Computed values

formula & space group & system & theory & result \\
\hline
tetragonal Al$_2$GeO & I$\bar{4}$2d, No. 122 & - & HSE06 & calculated bandgap energy 0.0 eV \\
Tl2GeS3 & P-1 & temperature: 600, carriers: holes, doping: 19 & AMSET, without screening, in r2SCAN with spin-orbit coupling & hole mobility at 600 K (AMSET) 2 cm² V⁻¹ s⁻¹; thermoelectric power from AMSET for 10¹⁹ holes/cm³ at 600 K 481 uV/K; AMSET-calculated p-type power factor maximized over carrier concentration at 600 K 4.4 μW/(cm K²) \\
γ′-Co$_3$W & - & - & r2SCAN & elastic shear modulus 160 GPa; elastic modulus (E) 407 GPa; lateral contraction ratio ν 0.27; volumetric mass density 13.2 g cm⁻³; K 294 GPa; A^U 0.58 \\
Cs2LiTlCl6 & Fm-3m & - & r2SCAN+D4 & frequency of the lowest Γ-point optical mode (negative values denote imaginary frequencies) 51.33 cm^-1; average electronic part of the relative permittivity 3.219; polarization-averaged long-wavelength refractive index 1.794; birefringence (n$_e$ − n$_o$) 0.000 \\
orthorhombic Zn$_5$MnO$_{10}$B$_2$ & Pmc2$_1$, No. 26 & - & r2SCAN+U & average Bader volume of Zn 8.6 Å^3; average Bader volume of Mn 7.4 Å^3; average Bader volume of B 1.6 Å^3; average Bader volume of O 12.1 Å^3 \\
trigonal Ta$_4$Ba$_5$O$_{15}$ & P$\bar{3}$m1, No. 164 & vanadium replacing Ta, Wyck. 2c, x/a = 0, y/b = 0, z/c = 0.31 & r2SCAN with HSE06 band edges & trap depth E$_c$ − E$_t$ (3+/2+) 3.78 eV; trap level E$_t$ − E$_v$ (2+/0) 0.88 eV; trap depth E$_c$ − E$_t$ (2+/0) 3.65 eV; trap level E$_t$ − E$_v$ (0/-) 3.79 eV; trap depth E$_c$ − E$_t$ (0/-) 0.74 eV \\
KLiHfTe3 & P21/m & - & r2SCAN+rVV10 & ⟨q$_{Bader}$⟩(K) 0.81 e; ⟨q$_{Bader}$⟩(Li) 0.86 e; ⟨q$_{Bader}$⟩(Hf) 1.88 e; ⟨q$_{Bader}$⟩(Te) -1.18 e \\
alpha-zirconium disulfate & - & pH: 7 & a Pourbaix diagram (r2SCAN, with tabulated energies of ions and oxides) & thermodynamic driving force for aqueous decomposition at pH 7 and a potential of 1.23 V 0.24 eV atom⁻¹; atomic fraction lost to dissolution or gas evolution at pH 7 and 1.23 V (excluding O and H) 67 %; volume of oxygen-bearing solid decomposition products relative to the original volume at 1.23 V and pH 7 0.3 \\